Simulation summary

[DFT (PBEsol)] AlCu [P4/mmm]: volume = 13.0 Å³ per atom; vs lab value: AlCu (C2/m): volume 14.03 Å³/atom (diffraction)
[r2SCAN meta-GGA] F6K4Pb [R-3c]: volume = 19.3 Å³ per atom
[DFT (PBEsol)] H-phase CSTi2, +1% biaxial strain in the (0001) plane: volume = 12.3 Å³ per atom; vs lab value: unstrained CSTi2 (P63/mmc): volume 12.49 Å³/atom (diffraction)
[DFT-LDA] Ga3AsSb2 [P3m1]: volume = 25.9 Å³ per atom
[DFT (PBE)] BiLaLu2O6 [R3]: volume = 15.4 Å³ per atom
[r²SCAN+rVV10] Ba2F2Sb [I4/mmm]: volume = 26.9 Å³ per atom
[r²SCAN+U] K2ZnCrF6 [P4/mmm]: volume = 13.9 Å³ per atom
[rev-vdW-DF2] PbSnI4 [C2/m]: volume = 41.6 Å³ per atom